Simulation summary

Task: estimate the r²SCAN result for BIr (space group P6₃/mmc).
Answer: formation energy -0.22 eV per atom

Q: What does HSE06 give for ordered GeSe₀.₅S₀.₅ (space group Pmc2₁)?
A: The calculated band gap is 1.55 eV.
As measured, GeSe0.5S0.5 (alloy, Pnma) has a band gap of 1.38 eV (polarised absorption and photoreflectance).